{"compound": "GdNi2Al3", "space_group": "P6/mmm, No. 191", "system": "(0001) face", "method": "DFT (r2SCAN)", "surface energy γ [J m-2]": 1.76}
{"compound": "Ag2CuSbS4", "space_group": "I-42m, No. 121", "method": "rMS-RPBEl", "remark": "doubtful: it includes the strain energy of another functional's geometry", "ΔE_f [eV/atom]": -0.01}
{"compound": "ZnI2Cl", "space_group": "C2, No. 5", "method": "r²SCANh", "net magnetization [μB/atom]": 0.00}
{"compound": "LaAcO2Te", "space_group": "I4mm", "method": "DFT (r2SCAN)", "root-mean-square displacement of lanthanum along the c axis at 298 K [angstrom]": 0.082, "rms displacement of La perpendicular to c at 298 K [angstrom]": 0.078, "root-mean-square displacement of actinium along the c axis at 298 K [angstrom]": 0.082, "rms displacement of Ac perpendicular to c at 298 K [angstrom]": 0.075, "root-mean-square displacement of oxygen along the c axis at 298 K [angstrom]": 0.098, "rms displacement of O perpendicular to c at 298 K [angstrom]": 0.083}
{"compound": "Al4BNP4", "space_group": "R3m", "method": "DFT (r2SCAN)", "ρ [g/cm3]": 2.572, "average nearest-neighbor distance [angstrom]": 2.113, "lattice parameter a [angstrom]": 3.582, "cell parameter along the c axis [angstrom]": 44.73, "mean first-shell distance at the Al site [angstrom]": 2.230}
{"compound": "CuIn3Sb2Te2", "space_group": "P-4m2, No. 115", "system": "at 600 K", "method": "r²SCAN+rVV10", "100 × F_cubic/F_harmonic at classical thermal displacements": 29, "percent 4-phonon contribution to τ⁻¹ of heat-carrying phonons": 31, "percentage contribution of tunneling to thermal conductivity": 4}
{"compound": "CsNdO2", "space_group": "P63/mmc, No. 194", "method": "DFT (r2SCAN)", "isochoric specific heat capacity (298 K) [J/g·K]": 0.290}
{"compound": "antimony pentoxide", "space_group": "Cmmm, No. 65", "method": "r²SCAN shifted to the HSE06 gap", "calculated onset energy in excess of the band gap E_g [eV]": 0.88, "absorption threshold for vertical transitions at α = 10 μm⁻¹ [eV]": 4.45, "optical absorption coefficient for vertical transitions at a wavelength of 589 nm [per μm]": 0.51, "ideal solar cell efficiency η (thickness L = 0.5 μm, direct absorption) [%]": 9.9}
{"compound": "Sr4Ru2O9", "space_group": "P321", "method": "DFT (r2SCAN)", "shear modulus [GPa]": 48, "elastic modulus (E) [GPa]": 123}
{"compound": "URu2Si2", "space_group": "I4/mmm, No. 139", "system": "(100) face, 6.2 Å film", "method": "SevenNet-l3i5 (machine-learned potential)", "remark": "not the ground state", "surface energy γ [J m-2]": 2.03}
{"compound": "Ti6Ni16Si7", "space_group": "Fm-3m, No. 225", "system": "dilute limit of La doping", "method": "DFT (r2SCAN)", "remark": "it replaces Ti; with a chemical potential of -1.59 eV for the replaced atom", "impurity solution energy relative to its pure element [eV]": 0.55}
{"compound": "ordered Sr0.5Ca0.5RhSi", "space_group": "P4mm, No. 99", "method": "DFT (r2SCAN)", "imaginary dielectric function ε_2 (interband only) at 3 eV": 8.1, "imaginary dielectric function ε_2 (interband only) at 5 eV": 4.6}
{"compound": "Y3SbS2", "space_group": "P-3m1, No. 164", "method": "DFT (r2SCAN)", "shortest Y–S bond length [angstrom]": 2.81, "shortest Y–Sb bond length [angstrom]": 3.02}
{"compound": "Fe2PdNi2", "space_group": "P4/mbm, No. 127", "system": "(100) face, 6.7 Å film", "method": "DFT (r2SCAN)", "electron work function [eV]": 4.24}
{"compound": "NbPt2 on β-Ga2O3(100)", "method": "r²SCAN with HSE06 band edges", "remark": "this method failed its lab check", "n-type barrier height [eV]": 0.60, "p-type barrier height [eV]": 3.58}
{"compound": "P63/mmc Ta3AlC2(0001) on P6/mmm ThIr5(0001)", "method": "r²SCAN+rVV10", "work of separation [J m-2]": 6.31, "shortest nearest-neighbor distance across the interface [angstrom]": 2.65, "interfacial contact potential [eV]": -0.39}
{"compound": "ordered In0.2Al0.8P0.4As0.6", "space_group": "Cm, No. 8", "method": "r²SCAN+D3(BJ)", "remark": "doubtful: it includes the strain energy of another functional's geometry", "ΔE_f [eV/atom]": -0.59}
{"compound": "Mo3S2SeTe3", "space_group": "Cm", "system": "at 6 GPa", "method": "rVV10", "lowest ω_opt(Γ) (< 0 if imaginary) [1/cm]": 79.49}
{"compound": "K3NbO(AsO4)2", "space_group": "Pnma, No. 62", "method": "DFT (r2SCAN)", "V/N [Å3/atom]": 16.1, "lab value": "volume 15.96 Å³/atom (diffraction)"}
{"compound": "MgHfPd2Cu2Al2", "space_group": "P-4m2, No. 115", "method": "DFT (r2SCAN)", "plasma energy [eV]": 4.67, "square root of the mean-square Fermi velocity [×10⁵ m/s]": 5.75, "ρ_0λ product [×10⁻¹⁶ Ω m²]": 14.3, "plasma frequency along the direction where it is lowest [eV]": 4.32, "ω_p,max [eV]": 4.83, "resistivity scaling figure of merit ρλ for the best axis [×10⁻¹⁶ Ω m²]": 13.8}
{"compound": "VCrFe", "space_group": "P4/nmm, No. 129", "method": "DFT-LDA", "D(E) averaged from about 0.2 eV below to about 0.2 eV above E_F [states/eV per atom]": 0.817, "spin polarisation near the Fermi level [%]": -0.27, "largest atomic spin magnetic moment [μB]": 1.405}
{"compound": "BaSr2AsN", "space_group": "P4/mmm, No. 123", "method": "HSE06 + spin-orbit coupling", "undoped a-axis Seebeck coefficient at 300 K [uV/K]": -390, "undoped a-axis Seebeck coefficient at 600 K [uV/K]": -332, "undoped a-axis Seebeck coefficient at 900 K [uV/K]": -308, "intrinsic Seebeck coefficient along the c axis at 300 K [uV/K]": -335, "intrinsic Seebeck coefficient along the c axis at 600 K [uV/K]": -121, "intrinsic Seebeck coefficient along the c axis at 900 K [uV/K]": -31}
{"compound": "Y8CuSe7", "space_group": "Fm-3m, No. 225", "method": "DFT (r2SCAN)", "shortest Y–Cu bond length [angstrom]": 2.74, "shortest Y–Se bond length [angstrom]": 2.89}
{"compound": "AlSiTe3", "space_group": "P-31m, No. 162", "system": "free carriers (electrons)", "method": "HSE06 + spin-orbit coupling", "maximum power factor divided by relaxation time at 300 K with a Seebeck coefficient magnitude of at least 100 μV/K [×10¹⁰ W/(m K² s)]": 11}
{"compound": "Ni2Sc2O7", "space_group": "Fd-3m, No. 227", "method": "hybrid DFT (HSE06)", "optical dielectric constant": 8.62, "optical index n": 2.94, "birefringence δ": 0.000, "optical reflectivity at photon energies below E_g": 0.242, "high-frequency polarizability α_∞ [Å³ per formula unit]": 18.1}
{"compound": "K4ZrTe4", "space_group": "P42/nmc, No. 137", "method": "hybrid DFT (HSE06)", "calculated band gap [eV]": 2.93}
{"compound": "Cu2MnIn", "space_group": "Fm-3m, No. 225", "system": "(100) face, terminated by a half layer of Cu, with MnIn beneath", "method": "DFT (r2SCAN)", "surface energy γ [J m-2]": 1.46}
{"compound": "Ti6CrGa5", "space_group": "Immm, No. 71", "method": "DFT (r2SCAN)", "titanium 3d occupation number per atom": 2.9, "E_F-referenced center of mass of the occupied Ti 3d partial DOS [eV]": -1.74, "chromium 3d occupation number per atom": 5.0, "E_F-referenced center of mass of the occupied Cr 3d partial DOS [eV]": -2.00, "gallium 4s occupation number per atom": 1.1, "E_F-referenced center of mass of the occupied Ga 4s partial DOS [eV]": -7.03}
{"compound": "Co2HfSi2", "space_group": "I4/mmm, No. 139", "system": "+2.4% shear strain between [100] and [001]", "method": "MACE-MPA-0 (machine-learned potential)", "lowest ω_opt(Γ) (< 0 if imaginary) [1/cm]": 97.88}
{"compound": "P21/c Pd7Se2(001) on P-3m1 Mg3Sb2(0001)", "method": "r²SCAN+rVV10 with HSE06 band edges", "remark": "this method failed a lab check: a barrier's change between two metals on one substrate", "n-type barrier height [eV]": 0.45, "p-type barrier height [eV]": 0.07}
{"compound": "Sr3Pd2Ge3", "space_group": "Cmcm, No. 63", "method": "DFT (r2SCAN)", "V/N [Å3/atom]": 24.3}
{"compound": "SrRhPt", "space_group": "Imma, No. 74", "method": "DFT (r2SCAN)", "bandwidth of hyperbolic dispersion [eV]": 0.00, "avg. Im ε_inter for λ from 800 to 2500 nm": 44}